{"compound": "MgHf4Te8", "space_group": "R-3m, #166", "method": "r²SCAN+rVV10", "hull distance [meV/atom]": 36, "atomisation energy per atom [eV/atom]": 4.67, "total DOS at the Fermi energy [per eV per atom]": 0.38, "band-structure Sommerfeld coefficient γ_band [mJ/(mol K²)]": 11.6, "theoretical density [g/cm³]": 7.63, "ΔEf with SOC [eV/atom]": -0.921}
{"compound": "EuRu4Sb12", "space_group": "Im-3, #204", "method": "r²SCAN", "hull distance [meV/atom]": 0.0, "atomisation energy per atom [eV/atom]": 3.77, "total DOS at the Fermi energy [per eV per atom]": 0.57, "band-structure Sommerfeld coefficient γ_band [mJ/(mol K²)]": 23.0, "theoretical density [g/cm³]": 8.22, "ΔEf with SOC [eV/atom]": -0.364, "experiment": "Sommerfeld coefficient 72.9 mJ/(mol K²) (filled skutterudite, single crystal)"}
{"compound": "YPt3Ga2", "space_group": "P6/mmm, #191", "method": "r²SCAN", "hull distance [meV/atom]": 60, "atomisation energy per atom [eV/atom]": 5.44, "total DOS at the Fermi energy [per eV per atom]": 0.29, "band-structure Sommerfeld coefficient γ_band [mJ/(mol K²)]": 4.14, "theoretical density [g/cm³]": 12.83, "ΔEf with SOC [eV/atom]": -0.943}
{"compound": "LaPd4Au", "space_group": "F-43m, #216", "method": "r²SCAN", "hull distance [meV/atom]": 28, "atomisation energy per atom [eV/atom]": 4.58, "total DOS at the Fermi energy [per eV per atom]": 0.53, "band-structure Sommerfeld coefficient γ_band [mJ/(mol K²)]": 7.56, "theoretical density [g/cm³]": 11.52, "ΔEf with SOC [eV/atom]": -0.609}
{"compound": "Li6HgSn", "space_group": "R-3m, #166", "method": "r²SCAN", "hull distance [meV/atom]": 11, "atomisation energy per atom [eV/atom]": 2.01, "total DOS at the Fermi energy [per eV per atom]": 0.32, "band-structure Sommerfeld coefficient γ_band [mJ/(mol K²)]": 6.08, "theoretical density [g/cm³]": 4.27, "ΔEf with SOC [eV/atom]": -0.379}
{"compound": "Y6Ir5Cu", "space_group": "Immm, #71", "method": "r²SCAN", "hull distance [meV/atom]": 14, "atomisation energy per atom [eV/atom]": 6.14, "total DOS at the Fermi energy [per eV per atom]": 0.42, "band-structure Sommerfeld coefficient γ_band [mJ/(mol K²)]": 11.8, "theoretical density [g/cm³]": 10.76, "ΔEf with SOC [eV/atom]": -0.762}
{"compound": "La3Cu9Zn2", "space_group": "Immm, #71", "method": "r²SCAN", "hull distance [meV/atom]": 33, "atomisation energy per atom [eV/atom]": 3.73, "total DOS at the Fermi energy [per eV per atom]": 0.45, "band-structure Sommerfeld coefficient γ_band [mJ/(mol K²)]": 15.0, "theoretical density [g/cm³]": 7.72}
{"compound": "Ni5SiSb", "space_group": "P4/mmm, #123", "method": "r²SCAN", "hull distance [meV/atom]": 57, "atomisation energy per atom [eV/atom]": 4.62, "total DOS at the Fermi energy [per eV per atom]": 0.55, "band-structure Sommerfeld coefficient γ_band [mJ/(mol K²)]": 9.03, "theoretical density [g/cm³]": 8.37, "ΔEf with SOC [eV/atom]": -0.264}
{"compound": "AgAu", "space_group": "Pmma, #51", "method": "r²SCAN", "hull distance [meV/atom]": 7, "atomisation energy per atom [eV/atom]": 3.22, "total DOS at the Fermi energy [per eV per atom]": 0.25, "band-structure Sommerfeld coefficient γ_band [mJ/(mol K²)]": 1.20, "theoretical density [g/cm³]": 14.53, "ΔEf with SOC [eV/atom]": -0.069, "experiment": "Ag0.5Au0.5 (alloy, Fm-3m): formation enthalpy -0.95 kcal/mol (solid solution)"}
{"compound": "Zr5Ge3B", "space_group": "P6_3/mcm, #193", "method": "r²SCAN", "hull distance [meV/atom]": 20, "atomisation energy per atom [eV/atom]": 6.05, "total DOS at the Fermi energy [per eV per atom]": 0.54, "band-structure Sommerfeld coefficient γ_band [mJ/(mol K²)]": 11.52, "theoretical density [g/cm³]": 7.01}
{"compound": "Fe4Ni5Pt3", "space_group": "P-1, #2", "method": "r²SCAN", "hull distance [meV/atom]": 81, "atomisation energy per atom [eV/atom]": 5.08, "total DOS at the Fermi energy [per eV per atom]": 0.73, "band-structure Sommerfeld coefficient γ_band [mJ/(mol K²)]": 20.8, "theoretical density [g/cm³]": 12.29, "ΔEf with SOC [eV/atom]": -0.159}
{"compound": "La3Mg3Ru2", "space_group": "C2/m, #12", "method": "r²SCAN", "hull distance [meV/atom]": 45, "atomisation energy per atom [eV/atom]": 3.89, "total DOS at the Fermi energy [per eV per atom]": 0.82, "band-structure Sommerfeld coefficient γ_band [mJ/(mol K²)]": 15.44, "theoretical density [g/cm³]": 5.56}
{"compound": "Zr3RhPt2Al3", "space_group": "P-62m, #189", "method": "r²SCAN", "hull distance [meV/atom]": 0.0, "atomisation energy per atom [eV/atom]": 6.03, "total DOS at the Fermi energy [per eV per atom]": 0.48, "band-structure Sommerfeld coefficient γ_band [mJ/(mol K²)]": 10.17, "theoretical density [g/cm³]": 8.90, "ΔEf with SOC [eV/atom]": -1.072}
{"compound": "CdMn7O12", "space_group": "Im-3", "method": "r²SCAN+U", "hull distance [meV/atom]": 30, "total DOS at the Fermi energy [per eV per atom]": 0.12, "band-structure Sommerfeld coefficient γ_band [mJ/(mol K²)]": 5.8, "theoretical density [g/cm³]": 5.68}
{"compound": "Ca5YIn6", "space_group": "Immm, #71", "method": "r²SCAN", "hull distance [meV/atom]": 6, "atomisation energy per atom [eV/atom]": 3.00, "total DOS at the Fermi energy [per eV per atom]": 0.47, "band-structure Sommerfeld coefficient γ_band [mJ/(mol K²)]": 13.3, "theoretical density [g/cm³]": 4.85}
{"compound": "BaPd2As2", "space_group": "I4/mmm, #139", "method": "r²SCAN", "hull distance [meV/atom]": 0.0, "atomisation energy per atom [eV/atom]": 4.05, "total DOS at the Fermi energy [per eV per atom]": 0.40, "band-structure Sommerfeld coefficient γ_band [mJ/(mol K²)]": 4.65, "theoretical density [g/cm³]": 7.82, "experiment": "BaPd2As2 (P4/mmm): Sommerfeld coefficient 4.79 mJ/(mol K²) (from 0.45 to 5 K, from the heat capacity, on a single crystal)"}
{"compound": "Zr6RuZn5", "space_group": "Cmmm", "method": "r²SCAN", "hull distance [meV/atom]": 22, "atomisation energy per atom [eV/atom]": 4.35, "total DOS at the Fermi energy [per eV per atom]": 0.22, "band-structure Sommerfeld coefficient γ_band [mJ/(mol K²)]": 6.1, "theoretical density [g/cm³]": 7.42}
{"compound": "AgTi2S4", "space_group": "C2/m, #12", "method": "r²SCAN", "hull distance [meV/atom]": 19, "atomisation energy per atom [eV/atom]": 4.71, "total DOS at the Fermi energy [per eV per atom]": 0.55, "band-structure Sommerfeld coefficient γ_band [mJ/(mol K²)]": 9.03, "theoretical density [g/cm³]": 4.12}
{"compound": "TaCu", "space_group": "P4/nmm, #129", "method": "r²SCAN", "hull distance [meV/atom]": 62, "atomisation energy per atom [eV/atom]": 5.87, "total DOS at the Fermi energy [per eV per atom]": 0.78, "band-structure Sommerfeld coefficient γ_band [mJ/(mol K²)]": 3.66, "theoretical density [g/cm³]": 13.68, "ΔEf with SOC [eV/atom]": 0.056}
{"compound": "Zr4Ni3Cu", "space_group": "Pmm2", "method": "r²SCAN", "hull distance [meV/atom]": 17, "atomisation energy per atom [eV/atom]": 5.44, "total DOS at the Fermi energy [per eV per atom]": 0.62, "band-structure Sommerfeld coefficient γ_band [mJ/(mol K²)]": 11.76, "theoretical density [g/cm³]": 7.47}
{"compound": "Fe4PtAl5", "space_group": "P4/mmm, #123", "method": "r²SCAN", "hull distance [meV/atom]": 91, "atomisation energy per atom [eV/atom]": 4.59, "total DOS at the Fermi energy [per eV per atom]": 0.46, "band-structure Sommerfeld coefficient γ_band [mJ/(mol K²)]": 10.7, "theoretical density [g/cm³]": 7.24, "ΔEf with SOC [eV/atom]": -0.358}
{"compound": "Mn2TaS6", "space_group": "C2/m, #12", "method": "r²SCAN+rVV10", "hull distance [meV/atom]": 30, "atomisation energy per atom [eV/atom]": 4.66, "total DOS at the Fermi energy [per eV per atom]": 0.19, "band-structure Sommerfeld coefficient γ_band [mJ/(mol K²)]": 4.05, "theoretical density [g/cm³]": 4.58, "ΔEf with SOC [eV/atom]": -0.910}
{"compound": "Zr4AgIn5", "space_group": "P4/mmm, #123", "method": "r²SCAN", "hull distance [meV/atom]": 37, "atomisation energy per atom [eV/atom]": 4.11, "total DOS at the Fermi energy [per eV per atom]": 0.53, "band-structure Sommerfeld coefficient γ_band [mJ/(mol K²)]": 12.4, "theoretical density [g/cm³]": 8.09}
{"compound": "Sc2H4S", "space_group": "R-3m, #166", "method": "r²SCAN", "hull distance [meV/atom]": 8, "atomisation energy per atom [eV/atom]": 3.91, "total DOS at the Fermi energy [per eV per atom]": 0.007, "band-structure Sommerfeld coefficient γ_band [mJ/(mol K²)]": 0.112, "theoretical density [g/cm³]": 3.12}